First-principles data

Task: estimate the PBEsol+DMFT result for the (100) face of HfOTi2 (Cmmm) (6.9 Å slab).
Answer: electronic heat capacity coefficient γ 16.216 mJ/(mol K²)

Q: What does r2SCAN+rVV10 give for Ca3Cu2Mg2Sb4 (P-3m1)?
A: The isochoric heat capacity (50 K) is 98 J/(mol K), the isochoric heat capacity (100 K) is 190 J/(mol K), the isochoric heat capacity (200 K) is 246 J/(mol K), the isochoric heat capacity (298 K) is 261 J/(mol K), the isochoric heat capacity (600 K) is 271 J/(mol K) and the isochoric heat capacity (1000 K) is 273 J/(mol K).

Q: What does r2SCAN+rVV10, quasi-harmonic to first order, at constant pressure, with the electrons' part, if any give for F6GaV (R-3)?
A: The heat capacity at constant pressure at 300 K by r2SCAN is 163.2 J/(mol K).

Task: estimate the r2SCAN+rVV10 result for CY3 (Immm).
Answer: energy above hull 51 meV/atom, cohesive energy 5.46 eV/atom, states at Fermi level 0.65 per eV per atom, unenhanced Sommerfeld coefficient 6.08 mJ/(mol K²) and density 4.49 g/cm³

Task: estimate the r2SCAN result for NSc2Sn (R-3m).
Answer: energy above hull 48 meV/atom, cohesive energy 5.42 eV/atom, states at Fermi level 0.27 per eV per atom, unenhanced Sommerfeld coefficient 2.52 mJ/(mol K²), density 5.44 g/cm³ and formation energy with spin-orbit coupling -1.389 eV/atom

Task: estimate the r2SCAN result for Al7Ca2Zn (P4mm).
Answer: energy above hull 0.0 meV/atom, cohesive energy 3.35 eV/atom, states at Fermi level 0.23 per eV per atom, unenhanced Sommerfeld coefficient 5.4 mJ/(mol K²) and density 2.74 g/cm³

Q: What does PBEsol+DMFT give for the (110) surface of Ni2CuSb (Fm-3m) (6.3 Å film)?
A: The electronic heat capacity coefficient γ is 7.892 mJ/(mol K²).

Task: estimate the r2SCAN result for CoDyGa5 (P4/mmm).
Answer: energy above hull 0.0 meV/atom, states at Fermi level 0.25 per eV per atom, unenhanced Sommerfeld coefficient 4.13 mJ/(mol K²) and density 8.04 g/cm³

Task: estimate the r2SCAN result for MgZr5Ru6 (Immm).
Answer: energy above hull 0.0 meV/atom, cohesive energy 6.31 eV/atom, states at Fermi level 0.33 per eV per atom, unenhanced Sommerfeld coefficient 9.2 mJ/(mol K²) and density 8.90 g/cm³

Task: estimate the r2SCAN+rVV10 result for EuRbSe3Zn (Cmcm).
Answer: energy above hull 26 meV/atom, cohesive energy 3.63 eV/atom, states at Fermi level 0.44 per eV per atom, unenhanced Sommerfeld coefficient 6.24 mJ/(mol K²) and density 5.14 g/cm³

Q: What does PET-OMAD-S (machine-learned potential) give for CaO3Sr2 (P-3m1)?
A: The entropy at 298.15 K is 155.52 J/(mol K).

Q: What does r2SCAN give for chantalite (Al2CaH4O8Si)?
A: The isochoric heat capacity (50 K) is 14 J/(mol K), the isochoric heat capacity (100 K) is 62 J/(mol K), the isochoric heat capacity (200 K) is 163 J/(mol K), the isochoric heat capacity (298 K) is 230 J/(mol K), the isochoric heat capacity (600 K) is 318 J/(mol K) and the isochoric heat capacity (1000 K) is 350 J/(mol K).

Task: estimate the r2SCAN result for CuRhSb2Sr (P4/nmm).
Answer: energy above hull 47 meV/atom, cohesive energy 3.91 eV/atom, states at Fermi level 0.42 per eV per atom, unenhanced Sommerfeld coefficient 4.95 mJ/(mol K²), density 7.39 g/cm³ and formation energy with spin-orbit coupling -0.660 eV/atom

Task: estimate the r2SCAN+U result for Ge3Ni2O8 (C2/m).
Answer: isochoric heat capacity (50 K) 20 J/(mol K), isochoric heat capacity (100 K) 74 J/(mol K), isochoric heat capacity (200 K) 172 J/(mol K), isochoric heat capacity (298 K) 231 J/(mol K), isochoric heat capacity (600 K) 295 J/(mol K) and isochoric heat capacity (1000 K) 313 J/(mol K)

Task: estimate the r2SCAN result for Sc3O2N (Immm).
Answer: energy above hull 17 meV/atom, cohesive energy 6.66 eV/atom, states at Fermi level 0.30 per eV per atom, unenhanced Sommerfeld coefficient 4.20 mJ/(mol K²) and density 4.51 g/cm³

Q: What does r2SCAN give for CSbSc3 (Cmcm)?
A: The energy above hull is 35 meV/atom, the cohesive energy is 5.31 eV/atom, the states at Fermi level is 0.66 per eV per atom, the unenhanced Sommerfeld coefficient is 7.80 mJ/(mol K²), the density is 4.69 g/cm³ and the formation energy with spin-orbit coupling is -0.860 eV/atom.

Task: estimate the r2SCAN+rVV10, quasi-harmonic to first order, at constant pressure, with the electrons' part, if any result for As2MnSr2 (Ibam).
Answer: heat capacity at constant pressure at 300 K by r2SCAN 122.0 J/(mol K)

Task: estimate the r2SCAN+rVV10 result for BaCaPtAl (R3m).
Answer: energy above hull 106 meV/atom, cohesive energy 4.22 eV/atom, states at Fermi level 0.75 per eV per atom, unenhanced Sommerfeld coefficient 7.08 mJ/(mol K²), density 5.07 g/cm³ and formation energy with spin-orbit coupling -0.637 eV/atom

Task: estimate the PBEsol+DMFT result for AgPdSc2 (Fm-3m).
Answer: electronic heat capacity coefficient γ 7.376 mJ/(mol K²)

Task: estimate the PBEsol+DMFT result for C8Si6TaV (Pm).
Answer: electronic heat capacity coefficient γ 23.87 mJ/(mol K²)

Task: estimate the PBEsol+DMFT result for C3MoSi2 (Cmc21).
Answer: electronic heat capacity coefficient γ 7.782 mJ/(mol K²)

In the lab, Ni3Sn (P63/mmc) shows a Sommerfeld coefficient of 9 mJ/(mol K²) (from the heat capacity, on a polycrystal).
Q: What does PBEsol+DMFT give for L12 Ni3Sn?
A: The electronic heat capacity coefficient γ is 9.112 mJ/(mol K²).

Q: What does r2SCAN give for GeSc4Te3 (Cmmm)?
A: The vibrational entropy (50 K) is 32.8 J/(mol K), the vibrational entropy (100 K) is 104.0 J/(mol K), the vibrational entropy (200 K) is 216.0 J/(mol K), the vibrational entropy (298 K) is 289.6 J/(mol K), the vibrational entropy (600 K) is 425.6 J/(mol K) and the vibrational entropy (1000 K) is 526.4 J/(mol K).

Q: What does r2SCAN give for BiCu3O4 (Pm-3n)?
A: The energy above hull is 125 meV/atom, the cohesive energy is 3.93 eV/atom, the states at Fermi level is 0.33 per eV per atom, the unenhanced Sommerfeld coefficient is 6.24 mJ/(mol K²), the density is 8.32 g/cm³ and the formation energy with spin-orbit coupling is -0.707 eV/atom.

Q: What does r2SCAN+rVV10 give for amorphous silicon lanthanum oxynitride (Si0.89La0.11O1.391N0.37) (remark: a learned potential made the glass)?
A: The vibrational entropy at 300 K is 1.71 k_B per atom and the zero-point energy is 101 meV/atom.

Q: What does r2SCAN give for IrSiY (Pnma)?
A: The energy above hull is 0.0 meV/atom, the cohesive energy is 6.45 eV/atom, the states at Fermi level is 0.33 per eV per atom, the unenhanced Sommerfeld coefficient is 2.34 mJ/(mol K²), the density is 9.56 g/cm³ and the formation energy with spin-orbit coupling is -1.136 eV/atom.

Q: What does r2SCAN give for Fe2Rh9Ir (P4/mmm)?
A: The energy above hull is 25 meV/atom, the cohesive energy is 5.52 eV/atom, the states at Fermi level is 0.97 per eV per atom, the unenhanced Sommerfeld coefficient is 27.4 mJ/(mol K²), the density is 12.51 g/cm³ and the formation energy with spin-orbit coupling is -0.073 eV/atom.

Q: What does PBEsol+DMFT give for CuLa2O2PdSb2 (P-4m2)?
A: The electronic heat capacity coefficient γ is 8.568 mJ/(mol K²).

Task: estimate the PBEsol+DMFT result for Ca3NbO4 (P2/c).
Answer: electronic heat capacity coefficient γ 4.904 mJ/(mol K²)

When AsCu3Se4 (I-42m) is measured, the density is 5.61 g/cm³.
Q: What does r2SCAN give for AsCu3Se4 (P-43m)?
A: The energy above hull is 9 meV/atom, the cohesive energy is 3.27 eV/atom, the states at Fermi level is 0.32 per eV per atom, the unenhanced Sommerfeld coefficient is 5.92 mJ/(mol K²) and the density is 5.63 g/cm³.

Q: What does r2SCAN+rVV10 give for Sb2SiZn (I-42d)?
A: The isochoric heat capacity (50 K) is 33.6 J/(mol K), the isochoric heat capacity (100 K) is 61.2 J/(mol K), the isochoric heat capacity (200 K) is 84.8 J/(mol K), the isochoric heat capacity (298 K) is 92.4 J/(mol K), the isochoric heat capacity (600 K) is 97.6 J/(mol K) and the isochoric heat capacity (1000 K) is 99.2 J/(mol K).

Q: What does PBEsol+DMFT give for C2CrLa (Amm2) (under 4 GPa)?
A: The electronic heat capacity coefficient γ is 16.692 mJ/(mol K²).